Calculated properties

Q: What does HSE06 + SOC give for ScSb3S6 (space group P2_1/m)?
A: The undoped conductivity over relaxation time (best conducting, 900 K) is 0.0018 ×10¹⁸ per Ω m s, the undoped conductivity over relaxation time (second, 900 K) is 0.0017 ×10¹⁸ per Ω m s and the undoped conductivity over relaxation time (third, 900 K) is 0.00055 ×10¹⁸ per Ω m s.

Task: estimate the r²SCAN+rVV10 result for C7H14BiNO2S2 (space group P2_1).
Answer: electrons per atom (filled shells, N 2p) 3.2, band centre from the valence band top (filled shells, N 2p) -4.64 eV, electrons per atom (filled shells, H 1s) 0.7, band centre from the valence band top (filled shells, H 1s) -5.39 eV, electrons per atom (filled shells, Bi 6s) 1.9 and band centre from the valence band top (filled shells, Bi 6s) -9.40 eV

Q: What does r2SCAN give for Al3Cu2NiTiHf2 (space group Amm2)?
A: The electrons per atom (filled shells, Cu 3d) is 9.6, the band centre from the Fermi level (filled shells, Cu 3d) is -3.73 eV, the electrons per atom (filled shells, Al 3p) is 2.6 and the band centre from the Fermi level (filled shells, Al 3p) is -3.19 eV.

Q: What does PET-OMat-S+D3(BJ) (machine-learned potential) give for SnTeS4 (space group P-1) (P-1 order with 58% unlike pairs)?
A: The energy relative to the C2/m order is -3.057 meV/atom.

Task: estimate the r²SCAN shifted to the HSE06 gap result for TaTlK2O4 (space group Fmm2).
Answer: refractive index at long wavelengths 1.81, electronic permittivity 3.26, refractive index at 589 nm 1.85, birefringence at long wavelengths 0.078, birefringence at 589 nm 0.092 and Abbe number 24

Task: estimate the r²SCAN+U result for Nd2Mo2O7 (space group I41/a).
Answer: mean phonon frequency (Nd) 128 cm-1, mean phonon frequency (Mo) 236 cm-1 and mean phonon frequency (O) 414 cm-1

Q: What does r2SCAN give for PaCu2K2S4 (space group C2/m)?
A: The volume is 22.3 Å³ per atom.

Task: estimate the r2SCAN result for Nd2SnS5 (space group Pbam) (at 300 K).
Answer: lattice thermal conductivity within one 100 nm grain (a) 1.5 W/(m K), lattice thermal conductivity within one 100 nm grain (b) 2.0 W/(m K) and lattice thermal conductivity within one 100 nm grain (c) 3.1 W/(m K)

Q: What does r²SCAN + SOC give for hole-type charge carriers in Rh3YC (space group Pm-3m) (remark: The undoped crystal's own electrons and holes change the coefficient by 10 μV/K or more up to 10²⁰ per cm³ at 300 K, up to 10²¹ at 600 K and up to 10²¹ at 900 K, and the second set's often at heavier doping and lower temperature too. Those values, of which some even have their sign reversed, hang on the overlap, and on giving electrons and holes the same relaxation time. r2SCAN can close a real gap. HSE06 gives these bands no gap)?
A: The highest power factor over relaxation time (300 K) is 4.1 ×10¹⁰ W/(m K² s), the highest power factor over relaxation time (600 K) is 7.8 ×10¹⁰ W/(m K² s) and the highest power factor over relaxation time (900 K) is 10 ×10¹⁰ W/(m K² s).

Task: estimate the HSE06 result for a V_O center in rhombohedral yttrium oxyfluoride (space group R-3m) (remark: further charges may be stable).
Answer: zero phonon line (hole capture at charge +1) 4.58 eV, relaxation energy (hole capture at charge +1) 1.83 eV, mean phonon energy (hole capture at charge +1) 41 meV, lower bound on the Huang Rhys factor (hole capture at charge +1) 44.7, classical barrier to nonradiative capture (hole capture at charge +1) 1.04 eV and emission peak if radiative (hole capture at charge +1) 2.75 eV

Task: estimate the r2SCAN result for MgO (magnesium oxide) (space group R-3m) (evaluated at temperature T = 300 K).
Answer: lattice thermal conductivity within one 100 nm grain (a) 20 W/(m K), lattice thermal conductivity within one 100 nm grain (b) 20 W/(m K) and lattice thermal conductivity within one 100 nm grain (c) 9.4 W/(m K)

Task: estimate the r2SCAN result for Nb2TaO6 (space group P4_2/mnm).
Answer: percent change of axes for 1 percent of volume (a) 0.32 and percent change of axes for 1 percent of volume (c) 0.36

Q: What does r²SCAN+rVV10 shifted to the HSE06 gap give for C30H34 (space group P-1)?
A: The calculated onset above band gap is 0.00 eV, the onset of direct absorption at 10 per μm is 2.98 eV, the direct absorption at 589 nm is 4.1 per μm and the efficiency of an ideal solar cell 0.5 μm thick by direct absorption is 31.6 %.

Task: estimate the r²SCAN+U result for UEuO3 (space group Pnma).
Answer: magnetic moment 1.80 μB per atom

Q: What does r²SCAN with HSE06 band edges give for a Co_Rh center in RhSbS3 (space group Pnma)?
A: The zero phonon line (hole capture at charge -1) is 1.00 eV, the relaxation energy (hole capture at charge -1) is 0.26 eV, the mean phonon energy (hole capture at charge -1) is 26 meV, the lower bound on the Huang Rhys factor (hole capture at charge -1) is 9.9, the classical barrier to nonradiative capture (hole capture at charge -1) is 0.53 eV and the emission peak if radiative (hole capture at charge -1) is 0.74 eV.

Q: What does mBEEF give for GdTlTe2 (space group R-3m)?
A: The largest spin moment on one atom is 6.857 μB.

Task: estimate the r2SCAN result for GaInZnSe2S2 (space group C2).
Answer: nearest neighbours (Ga–S) 2.30 Å, nearest neighbours (Zn–S) 2.34 Å, nearest neighbours (Ga–Se) 2.41 Å and nearest neighbours (In–S) 2.49 Å

Q: What does HSE06 + SOC give for conduction electrons in BiCa4NTe (space group Cmcm)?
A: The Seebeck coefficient at 600 K (doping 1e+18 per cm³) is -451 μV/K, the Seebeck coefficient at 600 K (doping 1e+19 per cm³) is -258 μV/K and the Seebeck coefficient at 600 K (doping 1e+20 per cm³) is -97 μV/K.

Task: estimate the r²SCAN with HSE06 band edges result for a S_P center in BaP8 (space group P-1) (2i position, fractional coordinates 0.1, 0.38, 0.67).
Answer: unpaired electrons (charge +1) 0.00, unpaired electrons (charge 0) 1 and unpaired electrons (charge -1) 0.00

Q: What does r2SCAN give for RuV2Si6 (space group Fddd)?
A: The magnetic moment is 0.00 μB per atom.

Q: What does r2SCAN give for Eu2K5Si4O13F (space group P2_1/m)?
A: The volume is 15.2 Å³ per atom.
In experiments on it, the volume is 15.13 Å³/atom (293 K, diffraction).

Task: estimate the r²SCAN+rVV10 result for C28H28Cu2I2N6S2 (space group P-1).
Answer: energy above hull 207 meV/atom, cohesive energy 4.84 eV/atom, density 2.00 g/cm³ and formation energy with spin-orbit coupling -0.023 eV/atom

Q: What does r²SCAN0 give for LiLuF4 (LLF) (space group I4_1/a)?
A: The calculated least direct gap is 11.43 eV.
In experiments on LiLuF4 (I41/a), the band gap is 11.0 eV (scheelite).

Task: estimate the r²SCAN+rVV10 result for BaAsSe3 (space group P2_1/c).
Answer: highest phonon frequency 324 cm-1, highest longitudinal phonon frequency at gamma 324 cm-1, mean phonon frequency 133 cm-1, Debye temperature of the mean phonon frequency 256 K, widest phonon gap 58 cm-1 and zero point energy 24.8 meV/atom